Simulation summary

crystal, space group, method, remark, enthalpy of formation [eV per atom], measured
SiNH, Iba2, DFT (r2SCAN), -, -0.74, -
rhombohedral calcium manganese technetium oxide (Ca9Mn7Tc16O48), "R3, rhombohedral", DFT (r2SCAN), -, -2.11, -
ZrVN2, Pmm2, DFT-PBE, -, -1.08, -
orthorhombic NbWMo2 intermetallic, "Cmmm, orthorhombic", PET-OMAD-S (machine-learned potential), -, -0.04, -
orthorhombic rhodium oxyhydroxide, "Pmn2_1, orthorhombic", DFT (r2SCAN), -, -1.03, -
tetragonal yttrium manganese boride (YMn2B2), "I4/mmm, tetragonal", DFT-PBE, -, -0.36, -
hexagonal tantalum molybdenum nitride (TaMo3N4), "P-6m2, hexagonal", DFT-PBE, doubtful: it includes the strain energy of another functional's geometry, -0.59, -
γ-CuTi-type ZrAg, -, DFT (LDA), -, -0.18, -
tetragonal niobium tungsten oxide (NbW2O3), "P4/mmm, tetragonal", DFT (r2SCAN), -, -1.49, -
rhombohedral potassium sodium strontium phosphide (K2Na2SrP2), "R-3m, rhombohedral", r²SCAN+rVV10, -, -0.61, -
cubic aluminum gallium antimonide (AlGa3Sb4), "P-43m, cubic", PET-OMAD-S (machine-learned potential), -, -0.12, -
monoclinic sodium aluminum telluride (NaAlTe2), "C2/c, monoclinic", r²SCAN+rVV10, -, -0.81, -
PbCu2O2, C2/c, DFT (r2SCAN), -, -0.79, -
ZrIn2, Cmmm, DFT (r2SCAN), -, -0.40, "ZrIn2 (I41/amd): formation enthalpy -114.6 kJ/mol (298 K, drop solution calorimetry in liquid aluminium)"
antiperovskite Sc3InC, Pm-3m, DFT (r2SCAN), -, -0.86, -
trigonal IrMo2Te4I3, "P312, trigonal", r²SCAN+D4, -, -0.25, -
ZrAg2Zn, Fm-3m, r²SCAN+rVV10, -, -0.09, -
orthorhombic GeSnO4, "Cmmm, orthorhombic", MACE-MPA-0 (machine-learned potential), -, -1.76, -
tetragonal LiMg2Hg2 intermetallic, "P4/mbm, tetragonal", DFT (r2SCAN), -, -0.23, -
WFeCo2P2, Pmc21, DFT-PBE, -, -0.48, -
KBa2InS4, Ama2, r²SCAN+rVV10, -, -1.76, -
hexagonal silica, "P6_1, hexagonal", DFT (r2SCAN), -, -3.01, "SiO2 (alpha, P3121): formation enthalpy -910.94 kJ/mol (298 K)"
hexagonal hafnium niobium nitride (HfNbN2), "P-6m2, hexagonal", DFT (r2SCAN), -, -1.54, -
rhombohedral thallium chromium sulfide (TlCrS2), "R3m, rhombohedral", DFT (r2SCAN), -, -0.84, -
rhombohedral magnesium scandium tantalum oxide (Mg2ScTaO6), "R32, rhombohedral", r²SCAN+rVV10, -, -3.28, -
monoclinic yttrium scandium aluminum oxide (Y2ScAlO6), "P2_1/c, monoclinic", DFT (r2SCAN), -, -3.73, -
YCoC2, Cc, DFT (r2SCAN), -, -0.39, -
orthorhombic iron diarsenide, "Pnnm, orthorhombic", DFT (r2SCAN), -, -0.13, formation enthalpy -0.152 eV/atom (orthorhombic)
LiSb2, P4/mmm, DFT (r2SCAN), -, -0.22, -
monoclinic RbNbOBr4, "C2, monoclinic", r²SCAN+rVV10, -, -1.72, -
KBe2Zn2P3, R-3m, DFT (r2SCAN), -, -0.39, -
rhombohedral Sb2SeI, "R-3m, rhombohedral", rev-vdW-DF2, -, -0.21, -